With r²SCAN, we obtain for the (010) surface of BePd3 (Cmcm) (Pd-terminated, with 2 Pd beneath) a surface energy of 1.50 J/m2.

With HSE, we obtain for ZrYbRbF7 (Cmcm) a calculated band gap of 1.73 eV.

In the lab, Ag2MoO4 (Fd-3m) shows a formation enthalpy of -840.6 kJ/mol, or -1.245 eV/atom (298.15 K). Calculations on Ag2MoO4 (Fd-3m) with r²SCAN yield a formation energy of -1.31 eV/atom.

With r2SCAN with HSE06 band edges, we obtain for the point defect Sn(In) in tetragonal indium sulphide (8c position, (x, y, z) = (0, 0, 0)) (remark: further charges may be stable) a unpaired electrons (charge +1) of 0.00 and a unpaired electrons (charge 0) of 1.

With r2SCAN+U, we obtain for Cr10BaO15 (Cmce) a mean Bader charge (Ba) of 1.65 e, a mean Bader charge (Cr) of 1.77 e and a mean Bader charge (O) of -1.29 e.

Calculations on MnRh2Zn (P4/mmm) with r²SCAN yield a field gradient Vzz (Zn) of -0.55 ×10²¹ V/m², a field gradient's asymmetry (Zn) of 0.16, a quadrupole coupling size (Zn) of 1.61 MHz and a highest NQR line (Zn) of 0.482 MHz.

Calculations on Ir4TaLa2Ge3 (P-4m2) with r²SCAN yield an interband ε2 (3 eV) of 17 and an interband ε2 (5 eV) of 11.

Calculations on L21 InAu2Nd with r²SCAN yield an absorption of a small sphere in water (400 to 700 nm) of 27 μm²/μm³ and an absorption of a small sphere in water (700 to 1350 nm) of 3.1 μm²/μm³.

With HSE06+D3, we obtain for a 2D form of PtS2Cl2 (C2/m) (4-layer-thick film) a cleavage energy of 0.21 J/m2.

With r2SCAN+DMFT at 600 K with a fixed double counting, we obtain for Al2Mn3V (P-3m1) (double counting: fixed, bands: r2scan, kelvin: 600) a magnetic ions' share of the states at the poorer edge of the gap by DMFT, taken as 0 if there is no gap or a wide band sets it of 0.00 %.

Calculations on Pt6Ir2V (P-31m) with r²SCAN yield a largest atomic moment of 0.78 μB, a magnetisation of 0.00 T and a size of the spin polarisation at Fermi level of 4 %.

In experiments on C6H4Br2S (P21/c) at ambient pressure, the volume is 14.62 Å³/atom (173 K, diffraction). Calculations on C6H4Br2S (P21/c) (at a pressure of 0.5 GPa) with rVV10 yield a volume of 13.5 Å³/atom.

Calculations on NiRh2AlC (P4/mmm) with LDA (VWN) yield a density of states within about 0.2 eV of the Fermi level of 0.700 states/eV per atom.

With an optimally tuned hybrid, we obtain for calcium monoaluminate (CaAl2O4) (P21/c) a calculated band gap of 8.09 eV.

With r2SCAN+rVV10, we obtain for La6GeS4 (Cmcm) a states at the Fermi level per eV per atom of its element (La 5d) of 0.90, a states at the Fermi level per eV per atom of its element (La 4f) of 0.15, a states at the Fermi level per eV per atom of its element (Ge 4s) of 0.006, a states at the Fermi level per eV per atom of its element (Ge 4p) of 0.14 and a states at the Fermi level per eV per atom of its element (S 3p) of 0.064.

Calculations on Al2CuAg3 (Amm2) with AM05 (remark: doubtful: it includes the strain energy of another functional's geometry) yield a formation energy of -0.09 eV/atom.

Calculations on Rh4ScSr2As3 (P-4m2) with r²SCAN yield a states at the Fermi level per eV per atom of its element (Sr 4d) of 0.29, a states at the Fermi level per eV per atom of its element (Sc 3d) of 0.41, a states at the Fermi level per eV per atom of its element (Rh 4d) of 0.38, a states at the Fermi level per eV per atom of its element (As 4s) of 0.028 and a states at the Fermi level per eV per atom of its element (As 4p) of 0.29.

With WC, we obtain for the (100) surface of FePt4Ni4 (I4/mmm) (7.8 Å film) a net magnetic moment of 0.81 μB/atom.

With r²SCAN, we obtain for Zn5Cu5Y2 (Pmmm) a width of hyperbolic range of 0.00 eV and a mean interband ε2 from 800 to 2500 nm of 37.

With r²SCAN, we obtain for Zn2CuMg2 (Pmmn) a reflectance (450 nm) of 76 %, a reflectance (550 nm) of 74 %, a reflectance (633 nm) of 72 % and a reflectance (650 nm) of 71 %.

With r2SCAN with HSE06 band edges, we obtain for the point defect Ni(Li) in AlLiSi2O6 (C2/c) (remark: further charges may be stable) a zero phonon line (hole capture at charge 0) of 4.56 eV, a relaxation energy (hole capture at charge 0) of 1.28 eV, a mean phonon energy (hole capture at charge 0) of 69 meV, a lower bound on the Huang Rhys factor (hole capture at charge 0) of 18.6, a classical barrier to nonradiative capture (hole capture at charge 0) of 2.09 eV and an emission peak if radiative (hole capture at charge 0) of 3.27 eV.

With HSE, we obtain for Np2CoCaN4 (Cmcm) a calculated band gap of 0.05 eV.

Calculations on negative charge carriers (e⁻) in Cd2MgO3 (Cmc21) with r2SCAN + SOC yield a highest power factor over relaxation time (300 K) of 1.9 ×10¹⁰ W/(m K² s), a highest power factor over relaxation time (600 K) of 5.4 ×10¹⁰ W/(m K² s) and a highest power factor over relaxation time (900 K) of 9.7 ×10¹⁰ W/(m K² s).

With r2SCAN+rVV10, we obtain for amorphous Ga2O3–In2O3–SnO2–ZnO (20.4 mol% Ga2O3, 20.4 mol% In2O3, 40.8 mol% SnO2, 18.3 mol% ZnO) (remark: a learned potential made the glass) a mean Born charge (Ga) of 3.03 e, a mean Born charge (In) of 3.33 e, a mean Born charge (O) of -2.09 e, a mean Born charge (Sn) of 4.02 e and a mean Born charge (Zn) of 2.19 e.